{"formula": "W2RuAg", "sg": "Cmmm", "xc": "PBEsol", "bulk modulus [GPa]": 282}
{"formula": "BaRhSbO6", "sg": "P312, trigonal", "case": "at 600 K", "xc": "r2SCAN", "κ-weighted median phonon group velocity for transport along the most conductive direction [km/s]": 1.9, "κ-weighted median phonon lifetime for transport along the most conductive direction [ps]": 3.9}
{"formula": "C28H36N2", "sg": "P-1, triclinic", "xc": "r2SCAN+rVV10", "electron effective mass [mₑ]": 6.60}
{"formula": "ordered Sc0.25Ga0.5Al0.25N", "sg": "P-42m, tetragonal", "case": "-1.6% biaxial strain in the (100) plane", "xc": "WC", "calculated lowest direct band-gap energy E_dir [eV]": 2.856}
{"formula": "Li2YNpTe4", "sg": "P2/m, monoclinic", "xc": "r2SCAN+rVV10", "magnetic moment per atom [Bohr magnetons per atom]": 0.00}
{"formula": "La5Si2BO13", "sg": "Pm, monoclinic", "xc": "r2SCAN", "average volume of lanthanum atoms by Bader partitioning [Å³]": 18.2, "average volume of silicon atoms by Bader partitioning [Å³]": 2.7, "average volume of boron atoms by Bader partitioning [Å³]": 1.3, "average volume of oxygen atoms by Bader partitioning [Å³]": 14.5}
{"formula": "Ga2Se2Te", "sg": "I41md, tetragonal", "case": "+3% biaxial strain in the (100) plane", "xc": "PET-OMat-S (machine-learned potential)", "average volume per atom [Å³/atom]": 31.8, "experiment": "unstrained Ga2Se2Te (I41md): volume 28.26 Å³/atom (diffraction)"}
{"formula": "C26H34Br4Ru2", "sg": "P-1, triclinic", "xc": "r2SCAN+rVV10 shifted to the HSE06 gap", "long-wavelength refractive index": 1.84, "high-frequency relative permittivity": 3.39, "optical constant n at 589 nm": 1.89, "birefringence Δn at long wavelengths": 0.137, "Δn at 589 nm": 0.159, "Abbe number": 22}
{"formula": "AlAs(110) [F-43m]/InI(010) [Cmcm] junction", "xc": "r2SCAN+rVV10", "interfacial work of separation [J/m^2]": 0.487, "minimum distance across the interface d_min [Å]": 2.66, "potential step due to the interface dipole [eV]": 0.835}
{"formula": "Bi2OS2", "sg": "Ibam, orthorhombic", "xc": "r2SCAN+rVV10", "m_h* along b [mₑ]": 0.30, "hole effective mass along the c axis [mₑ]": 0.79, "effective hole mass parallel to a [mₑ]": 1.2}
{"formula": "BiMg2O2(PO4)", "sg": "Cmcm, orthorhombic", "xc": "r2SCAN", "hole effective mass along the c axis [mₑ]": 1.3, "effective hole mass parallel to a [mₑ]": 2.2, "m_h* along b [mₑ]": 27}
{"formula": "Cs2SnCl4Br2", "sg": "I4/mmm, tetragonal", "xc": "HSE06", "electron effective mass [mₑ]": 0.56}
{"formula": "RbMgAsCl6", "sg": "P312", "xc": "r2SCAN+rVV10", "4p orbital population per Rb atom (occupied states)": 6.0, "mean energy of the filled rubidium 4p states measured from the valence band edge [eV]": -9.00, "4s orbital population per As atom (occupied states)": 2.0, "mean energy of the filled arsenic 4s states measured from the valence band edge [eV]": -8.83, "4p orbital population per As atom (occupied states)": 2.2, "3p orbital population per Cl atom (occupied states)": 5.5}
{"formula": "TiNbCN", "sg": "P4/mmm", "xc": "BEEF-vdW", "softest optical mode frequency at q = 0 (negative if unstable) [cm^-1]": 224.1}
{"formula": "ZrNBr", "sg": "R-3m", "case": "at 600 K", "xc": "r2SCAN+rVV10", "grain-interior phonon thermal conductivity parallel to a at 100 nm grain size [W m-1 K-1]": 6.9, "lattice thermal conductivity along the b axis within a single 100 nm grain [W m-1 K-1]": 6.9, "intragrain lattice thermal conductivity along c for a grain size of 100 nm [W m-1 K-1]": 0.49}
{"formula": "nickel tungstate (NiWO4)", "sg": "P2/c, monoclinic", "xc": "MACE-MPA-0 (machine-learned potential)", "remark": "not the ground state", "softest optical mode frequency at q = 0 (negative if unstable) [cm^-1]": 107.4}